DFT results

Calculations on As substituting for P (site 2 of 5) in InAl<sub>5</sub>P<sub>5</sub>Sb [No. 8] (substitution level 1/15) with hybrid DFT (HSE06) yield a calculated maximum gap around the Fermi energy of 1.407 eV and a calculated ε(lowest unoccupied) − ε(highest occupied) of 1.407 eV. Calculations on Ga4BAs5 [R3m] with hybrid DFT (HSE06) yield a calculated maximum gap around the Fermi energy of 0.678 eV and a calculated ε(lowest unoccupied) − ε(highest occupied) of 0.678 eV. Calculations on Mg substituting for Li (10-fold site) in Li<sub>4</sub>OBr<sub>2</sub> [No. 139] (substitution level 1/36) with DD-RSH-CAM yield a calculated maximum gap around the Fermi energy of 5.427 eV, a calculated ε(lowest unoccupied) − ε(highest occupied) of 1.467 eV, a M<sub>tot</sub> per cell of 1 μB and a highest spin moment of any atom of 0.068 μB. Calculations on a neutral N monovacancy (site 1 of 4) in YSc<sub>4</sub>AlN<sub>6</sub> [No. 12] (supercell of 36 atoms) with DFT (r2SCAN) yield a calculated maximum gap around the Fermi energy of 0.842 eV and a calculated ε(lowest unoccupied) − ε(highest occupied) of 0.000 eV. With GAM, we obtain for ilmenite-type zinc metagermanate a calculated maximum gap around the Fermi energy of 2.854 eV and a calculated ε(lowest unoccupied) − ε(highest occupied) of 2.854 eV. Calculations on a neutral O monovacancy (3-fold site) in CaTiO<sub>3</sub> (calcium titanate) [No. 74] (supercell of 40 atoms) with DFT (r2SCAN) (remark: doubtful: the moment doesn't fit the electron count, so bands are partly filled on this k-mesh) yield a calculated maximum gap around the Fermi energy of 2.406 eV and a calculated ε(lowest unoccupied) − ε(highest occupied) of 0.000 eV. As measured, undoped CaTiO3 (Pnma) has a band gap of 3.49 eV. Calculations on Bi substituting for Sb in Sr<sub>2</sub>ScSbO<sub>6</sub> [No. 12] (substitution level 1/4) with TASK yield a calculated maximum gap around the Fermi energy of 3.231 eV and a calculated ε(lowest unoccupied) − ε(highest occupied) of 3.231 eV. With PBEsol0, we obtain for a neutral O vacancy in LiO [P42/mnm] (32-atom cell) a calculated maximum gap around the Fermi energy of 5.904 eV and a calculated ε(lowest unoccupied) − ε(highest occupied) of 5.904 eV. In the lab, undoped LiO (P63/mmc) shows an optical gap of 3.0 eV (powder, 295 K, UV/Vis diffuse reflectance). With hybrid DFT (HSE06), we obtain for KRbU<sub>2</sub>O<sub>6</sub> [No. 225] (remark: doubtful) a calculated maximum gap around the Fermi energy of 3.445 eV. Calculations on a neutral S vacancy (site 1 of 3) in TiSn3S7Se [R3m] (24-atom cell) with GW (G0W0@r2SCAN) yield a calculated maximum gap around the Fermi energy of 0.767 eV and a calculated ε(lowest unoccupied) − ε(highest occupied) of 0.767 eV. Calculations on LaSbO<sub>4</sub> (lanthanum orthoantimonate) [No. 15] with optB86b-vdW yield a calculated maximum gap around the Fermi energy of 2.493 eV and a calculated ε(lowest unoccupied) − ε(highest occupied) of 2.493 eV. With r2SCAN+D3(BJ)-ATM, we obtain for C substituting for S in InS [Pnnm] (6.25% C) (remark: doubtful: it relaxed to a cell whose proportions differ from the given one's by over 8%) a calculated maximum gap around the Fermi energy of 1.376 eV and a calculated ε(lowest unoccupied) − ε(highest occupied) of 0.316 eV. Experiment gives undoped InS (orthorhombic, Pnnm) a band gap of 1.9 eV. With RS-DDH, we obtain for Se substituting for Br in Cs4Cl3Br [Pm-3m] (1 in 4) (remark: doubtful) a calculated maximum gap around the Fermi energy of 3.626 eV and a calculated ε(lowest unoccupied) − ε(highest occupied) of 3.626 eV. With DFT (PBEsol), we obtain for Sb substituting for Te in a sheet of Pt<sub>3</sub>TeSe<sub>5</sub> (substitution level 1/4) a calculated maximum gap around the Fermi energy of 1.084 eV and a calculated ε(lowest unoccupied) − ε(highest occupied) of 0.000 eV. With hybrid DFT (HSE06), we obtain for Y substituting for Nb in wolframite-type scandium niobate [No. 13] (substitution level 1/4) a calculated maximum gap around the Fermi energy of 3.907 eV, a calculated ε(lowest unoccupied) − ε(highest occupied) of 0.232 eV, a M<sub>tot</sub> per cell of 2 μB and a highest spin moment of any atom of 0.400 μB. As measured, undoped ScNbO4 (monoclinic wolframite-type, P2/c) has a band gap of 4.8 eV (powder, UV-vis diffuse reflectance). With PBEsol0, we obtain for YSb15 [R3m] (remark: doubtful) a calculated maximum gap around the Fermi energy of 0.628 eV and a calculated ε(lowest unoccupied) − ε(highest occupied) of 0.628 eV. Calculations on CdZn7S8 [Pm] with MS-PBEl yield a calculated maximum gap around the Fermi energy of 2.387 eV and a calculated ε(lowest unoccupied) − ε(highest occupied) of 2.387 eV. Calculations on K2NaSbCl6 [R3] with PBEsol+D3(BJ) yield a calculated maximum gap around the Fermi energy of 3.254 eV and a calculated ε(lowest unoccupied) − ε(highest occupied) of 3.254 eV. Calculations on a neutral Se monovacancy in CdZn<sub>5</sub>S<sub>3</sub>Se<sub>3</sub> [No. 146] (supercell of 24 atoms) with SG4 yield a calculated maximum gap around the Fermi energy of 1.532 eV and a calculated ε(lowest unoccupied) − ε(highest occupied) of 1.532 eV. With r2SCAN+rVV10, we obtain for Re substituting for Mo (site 1 of 3) in WMo3S6Te2 [Pm] (1 in 6) a calculated maximum gap around the Fermi energy of 0.434 eV and a calculated ε(lowest unoccupied) − ε(highest occupied) of 0.000 eV. Calculations on LiCl<sub>2</sub> [No. 2] with GW (G0W0@r2SCAN) yield a calculated maximum gap around the Fermi energy of 5.894 eV and a calculated ε(lowest unoccupied) − ε(highest occupied) of 5.894 eV. With HISS, we obtain for K substituting for Li in LiSr<sub>2</sub>CuO<sub>4</sub> [No. 123] (substitution level 1/4) (remark: doubtful) a calculated maximum gap around the Fermi energy of 2.401 eV. Calculations on B substituting for Si in CdSiN<sub>2</sub> [No. 122] (substitution level 1/8) with hybrid DFT (HSE06) yield a calculated maximum gap around the Fermi energy of 2.401 eV, a calculated ε(lowest unoccupied) − ε(highest occupied) of 0.000 eV, a M<sub>tot</sub> per cell of 1 μB and a highest spin moment of any atom of 0.129 μB. Calculations on Bi substituting for Mg in MgCd3S2Se2 [R3m] (1 in 4) with hybrid DFT (HSE06) yield a calculated maximum gap around the Fermi energy of 1.090 eV, a calculated ε(lowest unoccupied) − ε(highest occupied) of 0.495 eV, a M<sub>tot</sub> per cell of 1 μB and a highest spin moment of any atom of 0.321 μB. Calculations on F substituting for O in SrCa<sub>2</sub>TeO<sub>6</sub> [No. 148] (substitution level 1/18) with hybrid DFT (HSE06) yield a calculated maximum gap around the Fermi energy of 2.269 eV, a calculated ε(lowest unoccupied) − ε(highest occupied) of 1.675 eV, a M<sub>tot</sub> per cell of 1 μB and a highest spin moment of any atom of 0.148 μB. Calculations on MgZnO<sub>2</sub> [No. 26] with r2SCAN0 yield a calculated maximum gap around the Fermi energy of 4.920 eV and a calculated ε(lowest unoccupied) − ε(highest occupied) of 4.920 eV. Experimentally, Mg0.5Zn0.5O (alloy) has a band gap of 4.5 eV (film). Calculations on Al substituting for Zn (site 2 of 4) in HgZn<sub>2</sub>SeTe<sub>2</sub> [No. 156] (substitution level 1/12) with hybrid DFT (HSE06) yield a calculated maximum gap around the Fermi energy of 0.494 eV and a calculated ε(lowest unoccupied) − ε(highest occupied) of 0.000 eV. Calculations on FrBe2BO3F2 [R32] with BEEF-vdW yield a calculated maximum gap around the Fermi energy of 5.760 eV and a calculated ε(lowest unoccupied) − ε(highest occupied) of 5.760 eV. With HSE12, we obtain for Sc substituting for Y (6-fold site) in Y<sub>3</sub>CuO<sub>6</sub> [No. 2] (substitution level 1/9) (remark: doubtful) a calculated maximum gap around the Fermi energy of 2.860 eV. Calculations on W substituting for Li in lithium niobite (LiNbO<sub>2</sub>) (substitution level 1/8) with r2SCAN+D3(BJ)-ATM yield a calculated maximum gap around the Fermi energy of 0.565 eV and a calculated ε(lowest unoccupied) − ε(highest occupied) of 0.000 eV. With hybrid DFT (HSE06), we obtain for Te substituting for Br (5-fold site) in CsBeBr<sub>3</sub> [No. 12] (substitution level 1/24) a calculated maximum gap around the Fermi energy of 2.868 eV, a calculated ε(lowest unoccupied) − ε(highest occupied) of 1.496 eV and a M<sub>tot</sub> per cell of 1 μB. Calculations on a neutral Mg monovacancy (site 2 of 2) in Mg<sub>3</sub>Cd<sub>4</sub>ZnO<sub>8</sub> [No. 25] (supercell of 32 atoms) with AM05 (remark: doubtful: the moment doesn't fit the electron count, so bands are partly filled on this k-mesh) yield a calculated maximum gap around the Fermi energy of 0.444 eV and a calculated ε(lowest unoccupied) − ε(highest occupied) of 0.000 eV.